DFT results

NiMn2O6 [P-31m] was studied in DFT-r2SCAN, where its energy above hull equals 111 meV/atom, its cohesive energy equals 4.66 eV/atom, its states at Fermi level equals 0.51 per eV per atom, its unenhanced Sommerfeld coefficient equals 10.89 mJ/(mol K²) and its density equals 5.31 g/cm³.
magnesium cyanamide (MgCN2) [R-3m] was studied in r2SCAN, harmonic, at constant volume, where its harmonic heat capacity at 298 K by r2SCAN equals 63.6 J/(mol K).
OsAg2CuO4 [P2/m] was studied in PBEsol+DMFT, where its electronic heat capacity coefficient γ equals 15.864 mJ/(mol K²).
BaMg [Pm-3m] was studied in PET-OMAD-S (machine-learned potential), where its mean linear thermal expansion coefficient at 300 K equals 20.09 10⁻⁶/K, its mean Grüneisen parameter at 300 K equals 0.955, its heat capacity at constant pressure at 300 K equals 49.78 J/(mol K) and its entropy at 298.15 K equals 98.10 J/(mol K).
hcp Mg [P63/mmc] was studied in DFT-PBEsol, where its mean linear thermal expansion coefficient at 300 K equals 23.16 10⁻⁶/K, its mean Grüneisen parameter at 300 K equals 1.508, its heat capacity at constant pressure at 300 K equals 24.49 J/(mol K) and its entropy at 298.15 K equals 31.54 J/(mol K). Measurements on it find a linear thermal expansion coefficient of 25.2 10⁻⁶/K (293 K, 99.8% pure), a Grüneisen parameter of 1.51 (298 K, from measured expansion, compressibility, heat capacity), a heat capacity of 24.72 J/(mol K) (hcp, 300 K) and a standard entropy of 32.7 J/(mol K) (298.15 K, evaluated compilation).
Yb3Ni7B2 [P63/mmc] was studied in DFT-r2SCAN, where its energy above hull equals 0.0 meV/atom, its cohesive energy equals 4.69 eV/atom, its states at Fermi level equals 1.20 per eV per atom, its unenhanced Sommerfeld coefficient equals 34.0 mJ/(mol K²), its density equals 10.25 g/cm³ and its formation energy with spin-orbit coupling equals -0.464 eV/atom.
Cu3Zn(OH)6Cl2 [R-3m] was studied in DFT-r2SCAN, where its vibrational entropy (50 K) equals 25 J/(mol K), its vibrational entropy (100 K) equals 86 J/(mol K), its vibrational entropy (200 K) equals 207 J/(mol K), its vibrational entropy (298 K) equals 308 J/(mol K), its vibrational entropy (600 K) equals 533 J/(mol K) and its vibrational entropy (1000 K) equals 724 J/(mol K).
tetragonal SrCuO2 was studied in PBEsol+DMFT, where its electronic heat capacity coefficient γ equals 2.812 mJ/(mol K²).
Within DFT-r2SCAN, LaPt4Sn2 [I4/mcm] is found to have an energy above hull of 97 meV/atom, a cohesive energy of 5.51 eV/atom, a states at Fermi level of 0.33 per eV per atom, an unenhanced Sommerfeld coefficient of 5.46 mJ/(mol K²), a density of 13.52 g/cm³ and a formation energy with spin-orbit coupling of -0.732 eV/atom.
K5TeO6 [C2/m] was studied in DFT-r2SCAN, where its energy above hull equals 41 meV/atom, its cohesive energy equals 3.45 eV/atom, its states at Fermi level equals 0.74 per eV per atom, its unenhanced Sommerfeld coefficient equals 21.0 mJ/(mol K²), its density equals 3.33 g/cm³ and its formation energy with spin-orbit coupling equals -1.483 eV/atom.
ScNiZn4 [C2/m] was studied in DFT-r2SCAN, where its energy above hull equals 68 meV/atom, its cohesive energy equals 2.70 eV/atom, its states at Fermi level equals 0.42 per eV per atom, its unenhanced Sommerfeld coefficient equals 5.88 mJ/(mol K²) and its density equals 6.71 g/cm³.
Pd7SbP2 [I4/mmm] was studied in DFT-r2SCAN, where its energy above hull equals 20 meV/atom, its cohesive energy equals 4.28 eV/atom, its states at Fermi level equals 0.48 per eV per atom, its unenhanced Sommerfeld coefficient equals 11.3 mJ/(mol K²), its density equals 9.85 g/cm³ and its formation energy with spin-orbit coupling equals -0.468 eV/atom.
Within DFT-r2SCAN, TiNiCu [I4mm] is found to have an energy above hull of 0.0 meV/atom, a cohesive energy of 4.72 eV/atom, a states at Fermi level of 0.43 per eV per atom, an unenhanced Sommerfeld coefficient of 3.03 mJ/(mol K²) and a density of 7.46 g/cm³.
Ta3S4 [C2/m] was studied in DFT-r2SCAN, where its energy above hull equals 85 meV/atom, its cohesive energy equals 6.18 eV/atom, its states at Fermi level equals 0.41 per eV per atom, its unenhanced Sommerfeld coefficient equals 6.72 mJ/(mol K²), its density equals 9.13 g/cm³ and its formation energy with spin-orbit coupling equals -1.078 eV/atom.
Within PBEsol+DMFT, TiRuBi2O8 [Amm2] is found to have an electronic heat capacity coefficient γ of 12.62 mJ/(mol K²).
Within DFT-r2SCAN, Zr4Pt2O [I4/mmm] is found to have an energy above hull of 87 meV/atom, a cohesive energy of 6.74 eV/atom, a states at Fermi level of 0.37 per eV per atom, an unenhanced Sommerfeld coefficient of 6.16 mJ/(mol K²), a density of 9.84 g/cm³ and a formation energy with spin-orbit coupling of -1.462 eV/atom.
Within PET-MAD, harmonic, at constant volume, on a structure that the potential relaxed and DFT didn't, ZnSnSiO5 [P-1] is found to have a harmonic heat capacity at 298 K by a learned potential of 139.2 J/(mol K).
Within DFT-r2SCAN, Ba5Pd6 [Cmmm] is found to have an energy above hull of 38 meV/atom, a cohesive energy of 3.73 eV/atom, a states at Fermi level of 0.17 per eV per atom, an unenhanced Sommerfeld coefficient of 4.4 mJ/(mol K²) and a density of 6.83 g/cm³.
Within DFT-r2SCAN, cotunnite-type strontium hydride (SrH2) is found to have a lowest optical phonon at the zone centre (negative if imaginary) of 77.95 cm⁻¹, a mean linear thermal expansion coefficient at 300 K of 15.38 10⁻⁶/K, a mean Grüneisen parameter at 300 K of 1.179, a heat capacity at constant pressure at 300 K of 42.12 J/(mol K) and an entropy at 298.15 K of 47.28 J/(mol K). As measured, SrH2 (Pnma) has a heat capacity of 9.61 cal/(mol K) (298.15 K) and a standard entropy of 11.9 cal/(mol K) (298.15 K).
NbSiO4 [I41/amd] was studied in DFT-r2SCAN, where its vibrational entropy (50 K) equals 2.4 J/(mol K), its vibrational entropy (100 K) equals 14.4 J/(mol K), its vibrational entropy (200 K) equals 51.0 J/(mol K), its vibrational entropy (298 K) equals 85.2 J/(mol K), its vibrational entropy (600 K) equals 166.8 J/(mol K) and its vibrational entropy (1000 K) equals 236.4 J/(mol K).
Within DFT-r2SCAN, Ag2ZnGa2 [Cmc21] is found to have an energy above hull of 79 meV/atom, a cohesive energy of 2.53 eV/atom, a states at Fermi level of 0.23 per eV per atom, an unenhanced Sommerfeld coefficient of 2.70 mJ/(mol K²) and a density of 8.24 g/cm³.
Ru3RhCo6 [P3m1] (+1.5% uniaxial strain along [1-100]) was studied in PBEsol+DMFT, where its electronic heat capacity coefficient γ equals 106.0 mJ/(mol K²).
AlPSe2S2 [C2] was studied in r2SCAN+rVV10, harmonic, at constant volume (remark: relaxed again to a c axis 19% shorter than its try's), where its harmonic heat capacity at 298 K by r2SCAN equals 128.4 J/(mol K).
CaZn2 [Imma] was studied in DFT-r2SCAN, where its energy above hull equals 0.0 meV/atom, its cohesive energy equals 1.99 eV/atom, its states at Fermi level equals 0.46 per eV per atom, its unenhanced Sommerfeld coefficient equals 3.27 mJ/(mol K²) and its density equals 4.59 g/cm³.
WC-type MoN [P-6m2] was studied in DFT-PBEsol, where its entropy at 298.15 K equals 37.36 J/(mol K).
Within DFT-PBEsol, Ti6InSn [Pm-3] is found to have a lowest optical phonon at the zone centre (negative if imaginary) of 96.42 cm⁻¹, a mean linear thermal expansion coefficient at 300 K of 9.790 10⁻⁶/K, a mean Grüneisen parameter at 300 K of 1.520, a heat capacity at constant pressure at 300 K of 198.00 J/(mol K) and an entropy at 298.15 K of 258.00 J/(mol K).
Within DFT-r2SCAN, amorphous Ni-Nb (29 at.% Nb, balance Ni) (remark: a learned potential made the glass; some cells are partly ordered) is found to have a vibrational entropy at 300 K of 3.80 k_B per atom and a zero-point energy of 34.0 meV/atom.
Li8GeO6 [P63cm] was studied in DFT-r2SCAN, where its isochoric heat capacity (50 K) equals 14 J/(mol K), its isochoric heat capacity (100 K) equals 68 J/(mol K), its isochoric heat capacity (200 K) equals 189 J/(mol K), its isochoric heat capacity (298 K) equals 262 J/(mol K), its isochoric heat capacity (600 K) equals 339 J/(mol K) and its isochoric heat capacity (1000 K) equals 362 J/(mol K).
amorphous Fe3CoP was studied in DFT-r2SCAN (remark: a learned potential made the glass; some cells are partly ordered), where its vibrational entropy at 300 K equals 3.36 k_B per atom and its zero-point energy equals 40.2 meV/atom.
Ti3Au5 [P4/mmm] was studied in PBEsol+DMFT, where its electronic heat capacity coefficient γ equals 25.952 mJ/(mol K²).
Within DFT-r2SCAN, gadolinium monosilicide (GdSi) [Pnma] is found to have an energy above hull of 13 meV/atom, a cohesive energy of 5.18 eV/atom, a states at Fermi level of 0.32 per eV per atom, an unenhanced Sommerfeld coefficient of 1.48 mJ/(mol K²) and a density of 6.89 g/cm³. Experiment gives it a density of 6.976 g/cm³ (X-ray).
Ag4ZnGa3 [Immm] was studied in DFT-r2SCAN, where its energy above hull equals 90 meV/atom, its cohesive energy equals 2.62 eV/atom, its states at Fermi level equals 0.26 per eV per atom, its unenhanced Sommerfeld coefficient equals 4.88 mJ/(mol K²) and its density equals 8.64 g/cm³.